Formula, Space group, Case, measured, Theory, Mean atomic volume [Å3/atom]
V16IrMg30LiO72, "P3, No. 143", -, -, DFT-r2SCAN, 10
K6AlO3, P-1, -, -, DFT-r2SCAN, 35
HfTi2Te6, P-31m, -, -, HSE06+D3(BJ), 26
In5CuK4Se10, "I-4, No. 82", -, -, r2SCAN+rVV10, 29
ThCu2Ba2Te5, "C2/m, No. 12", -, -, r2SCAN+rVV10, 32
AgCu2C3N3S3, "Cm, No. 8", -, -, PET-OMAD-S (machine-learned potential), 18
bcc vanadium metal, -, -, volume 13.78 Å³/atom (diffraction), DFT-r2SCAN, 13
Ca2PtGeP4, P-1, -, -, DFT-r2SCAN, 21
NaOH·H2O, Pbca, -, -, r2SCAN+rVV10, 9
Mg3Pd2Sc3Si, "P-62m, No. 189", -, -, DFT-PBEsol, 19
Sc6As3TeS2, C2/m, -, -, DFT-r2SCAN, 20
C10H10O2S2, C2/c, -1.5% biaxial strain in the (010) plane, "unstrained C10H10O2S2 (C2/c): volume 10.54 Å³/atom (153 K, diffraction)", HSE06+D3, 10